Q: What does r2SCAN give for AmRb3O4 [P2/c]?
A: The net spin moment is 0.5 μB per atom.

Q: What does r2SCAN give for YScPdGa [Amm2]?
A: The unscreened plasma energy of the conduction electrons is 3.23 eV, the lowest principal unscreened plasma frequency is 1.96 eV, the energy of the lowest plasmon mode is 12.78 eV, the −Re(ε)/Im(ε) at a wavelength of 633 nm is 0.13, the opaque-surface solar absorptance α_sol is 43 % and the luminous transmittance T_lum for a 10 nm thin film is 31 %.

Task: estimate the r2SCAN result for YSrBS4(110) [P2_1/m] (outermost layer B, subsurface half a layer of S and 2 S, from the bulk band edges).
Answer: surface ionisation energy 5.9 eV

Q: What does r2SCAN+rVV10 shifted to the HSE06 gap give for SnCdCl4 [P2/m]?
A: The RI at 589 nm (almost normal to the bc plane) is 2.02, the real part of the refractive index for E ∥ b at 589 nm is 2.10 and the refractive index n for 589 nm light polarised at 6° to the c axis is 2.13.

Task: estimate the r2SCAN+U result for beta-copper divanadate.
Answer: largest magnetic moment from the spin density integrated over an atomic sphere 0.72 μ_B and energy difference E_non-AM − E_AM between the most stable non-altermagnetic and altermagnetic orders -3.9 meV per magnetic atom
Experiment gives Cu2V2O7 (Fdd2) an ordered moment of 0.84 μB (for Cu, 5 K, neutron powder diffraction).

Task: estimate the r2SCAN+rVV10 result for Ba2CsCl5 [P2_1/c].
Answer: shortest Ba–Cl bond length 3.04 Å and shortest Cs–Cl bond length 3.38 Å

Q: What does r2SCAN give for α-ThC2 [C2/c]?
A: The density of states at the Fermi energy is 0.34 per eV per atom.

Q: What does r2SCAN+rVV10 shifted to the HSE06 gap give for Sn8Ba13Si6As22 [I-42m]?
A: The long-wavelength index of refraction is 3.31, the electronic dielectric constant is 11.0, the optical constant n at 589 nm is 4.20, the zero-frequency electronic birefringence Δn(0) is 0.103, the optical anisotropy Δn (589 nm) is 0.172 and the direct absorption edge (α = 1 μm⁻¹) is 1.41 eV.

Task: estimate the r2SCAN with HSE06 band edges result for AuLu on amorphous SiO2 (remark: a learned potential made the glass; doubtful).
Answer: Schottky barrier height for holes 5.604 eV

Q: What does r2SCAN give for PdMoZrHf [F-43m]?
A: The mean Bader charge on hafnium atoms is 1.30 e, the mean Bader charge on zirconium atoms is 1.37 e, the mean Bader charge on molybdenum atoms is -1.15 e and the mean Bader charge on palladium atoms is -1.51 e.

Task: estimate the HSE06 result for CuAg2Br4 [I-42m].
Answer: calculated VBM–CBM gap 1.4 eV

Q: What does r2SCAN give for AlCuTeS(010) [Cc] (outermost layer Cu, subsurface TeS)?
A: The perpendicular relaxation of the outermost copper atoms away from the slab's central plane is -0.71 Å.